DFT results

| formula | symmetry | method | volume [Å³/atom] | experiment |
|---|---|---|---|---|
| BMn2S4 | Fd-3m, #227 | GGA-PBE | 14.0 | - |
| Bi2O3 | P-3m1, #164 | GGA-PBE | 15.8 | Bi2O3 (P-421c): volume 16.91 Å³/atom (diffraction) |